We ran r2SCAN on a (310) slab of Nb₅Se₄ in I4/m, tetragonal and found that its E_vac − E_F is 3.89 eV. When spinel Ga₂ZnO₄ is calculated with r2SCAN, the splitting of the top two valence bands is 0.00 eV. When KHg2O2I in P6222 is calculated with HSE06, the calculated direct band gap is 3.16 eV, the calculated electronic band gap E_g with SOC included is 2.70 eV and the calculated min. direct gap (incl. SOC) is 3.02 eV. When BiSb₃Te₆ in P2₁/m, monoclinic is calculated with r2SCAN and r2SCAN+rVV10, the ε_∞ is 22.7, the ionic contribution to the dielectric constant is 43.2, the refractive index is 4.76, the optical birefringence is 1.124, the R (below E_g) is 0.426 and the electronic polarizability is 72.8 Å³ per formula unit. We ran r2SCAN + SOC on p-type carriers in CuBiOSe in P4/nmm, tetragonal (remark: The undoped crystal's own electrons and holes change the coefficient by 10 μV/K or more up to 10¹⁸ per cm³ at 300 K, up to 10²⁰ at 600 K and up to 10²⁰ at 900 K, and the second set's often at heavier doping and lower temperature too. Those values, of which some even have their sign reversed, hang on the gap, and on giving electrons and holes the same relaxation time. r2SCAN usually makes a gap too narrow. HSE06 gives these bands a gap of 0.72 eV) and found that its Seebeck coefficient (1e+18 cm⁻³ doping, 600 K) is -104 uV/K, its Seebeck coefficient (1e+19 cm⁻³ doping, 600 K) is 27 uV/K, its Seebeck coefficient (1e+20 cm⁻³ doping, 600 K) is 328 uV/K and its Seebeck coefficient (1e+21 cm⁻³ doping, 600 K) is 165 uV/K. When ordered Al₀.₇₅Ga₀.₂₅Te₀.₂₅Se₀.₅S₀.₂₅ in Pm, monoclinic is calculated with MS2 (remark: doubtful: it includes the strain energy of another functional's geometry), the alloy formation enthalpy from the Pm parent compounds Ga₄TeSe₂S and Al₄TeSe₂S is -13.68 meV/atom. When Ba2SiSe2S2 in P21/m is calculated with an estimate of Ce³⁺'s light (PBEsol ΔSCF and a learned potential's force constants, scaled to measurement), the estimated Ce³⁺ 5d–4f photoluminescence (PL) energy is 2.98 eV. When Mn2Pd5Ge in Pbam is calculated with r2SCAN, the Mn 3d projected DOS at the Fermi level (states/eV per Mn atom) is 0.071, the Pd 4d projected DOS at the Fermi level (states/eV per Pd atom) is 0.12, the Ge 4s projected DOS at the Fermi level (states/eV per Ge atom) is 0.063 and the Ge 4p projected DOS at the Fermi level (states/eV per Ge atom) is 0.33. We ran WC on Ga₄Pt₃Sr in P4/mmm, tetragonal and found that its mean density of states in a window of roughly ±0.2 eV centred on E_F is 0.450 states/eV per atom. We ran LDA on D03 Fe3Ga in Fm-3m and found that its mean density of states in a window of roughly ±0.4 eV centred on E_F is 1.049 states/eV per atom, its spin polarisation of the electronic states near the Fermi level is -12.98 % and its largest local spin magnetic moment μ_spin is 2.348 Bohr magnetons. Experimentally, Fe3Ga (Fm-3m) has an ordered moment of 1.7 μB (for Fe). We ran r2SCAN+D4 on Zn₂MgCa₃N₂P₂ in Pm, monoclinic and found that its electron band mass is 0.75 m_e. We ran r2SCAN on Ga₈Ag₆Mg in R3̄, rhombohedral and found that its plasma energy is 5.43 eV, its Fermi-surface rms average of v_F is 8.33 ×10⁵ m/s, its ρ_0 × λ is 14.6 ×10⁻¹⁶ Ω m², its smallest intraband plasma frequency is 4.49 eV, its Drude plasma energy (maximum over directions) is 5.84 eV and its resistivity–mean free path product along the best axis is 12.7 ×10⁻¹⁶ Ω m². We ran r2SCAN on Re₃B in Cmcm, orthorhombic and found that its reflectance at a wavelength of 450 nm is 55 %, its reflectance at a wavelength of 550 nm is 60 %, its reflectance at a wavelength of 633 nm is 60 % and its reflectance at a wavelength of 650 nm is 60 %. When a random alloy of Hg0.867Ru0.133S in F-43m is calculated with r2SCAN+rVV10, the formation energy is -0.13 eV atom⁻¹. When CeI₂Br₆ in C2/c, monoclinic is calculated with r2SCAN+rVV10, the 5d orbital population per Ce atom (occupied states) is 2.0, the 4f orbital population per Ce atom (occupied states) is 1.0, the normalized first moment of the occupied Ce 4f projected density of states about the VBM is -1.73 eV, the 5p orbital population per I atom (occupied states) is 4.8, the normalized first moment of the occupied I 5p projected density of states about the VBM is -1.60 eV and the 4p orbital population per Br atom (occupied states) is 5.2. When AgPdMg₂ in Fm3̄m, cubic is calculated with r2SCAN, the 4d orbital population per Pd atom (occupied states) is 9.7, the E_F-referenced center of mass of the occupied Pd 4d partial DOS is -3.03 eV, the 4d orbital population per Ag atom (occupied states) is 9.9 and the E_F-referenced center of mass of the occupied Ag 4d partial DOS is -5.50 eV.